orthorhombic Zr2PdO5 (No. 65); a Pourbaix diagram (r2SCAN, with tabulated energies of ions and oxides); largest share of its atoms other than O and H that dissolve or leave as gas at pH 1 from −0.7 to 0.7 V 0.0 %; volume of the solids with oxygen that it turns into where it is least stable at pH 1 from −0.7 to 0.7 V, over its own 0.5; largest driving force to decompose in water at pH 1 from −0.7 to 0.7 V 0.56 eV per atom
B1 RbH; PET-OMAD-S (machine-learned potential); volume 26.1 Å³ per atom [observed: volume 27.50 Å³/atom (diffraction)]
rhombohedral MnSnB2O6 (No. 148); r2SCAN+U; calculated band gap 3.12 eV
rhombohedral GeSiC2 (No. 160), (0001) biaxial strain, ε = +1.6%; PET-MAD-S 1.6 (machine-learned potential); volume 11.8 Å³ per atom
stishovite (SiO2), at 8 GPa; DFT (r2SCAN); volume 7.6 Å³ per atom [observed: SiO2 (P42/mnm) at ambient pressure: volume 7.75 Å³/atom (diffraction)]
cubic GaBiCs2I6 (No. 225); hybrid DFT (HSE06); calculated band gap 0.91 eV
PbFCl-type LaSF; PET-MAD-S 1.6 (machine-learned potential); mean lattice thermal conductivity at 300 K 4.772 W/(m K); lattice thermal conductivity across the c axis at 300 K 5.095 W/(m K); lattice thermal conductivity along the c axis at 300 K 4.128 W/(m K); mean lattice thermal conductivity at 300 K with a single isotope of each element 4.779 W/(m K)
monoclinic K2SiOTe2 (No. 4); DFT (r2SCAN); volume 32.0 Å³ per atom
alpha-Cr; DFT (r2SCAN); density of states within about 0.4 eV of the Fermi level 0.657 states/eV per atom
half-Heusler NiScSb, at 5 GPa; LDA (VWN) (remark: doubtful: the gap is so narrow that the bands may be inverted); hole mass (harmonic mean over directions) 0.368 m_e
monoclinic SnZrSe3 (No. 11); rev-vdW-DF2; calculated least direct gap 0.11 eV [observed: SnZrSe3 (orthorhombic needle-like phase, Pnma): band gap 1.0 eV (single crystal, 300 K, spectroscopic ellipsometry)]
CSi2 (P3m1); PET-OMAD-S (machine-learned potential); volume 12.8 Å³ per atom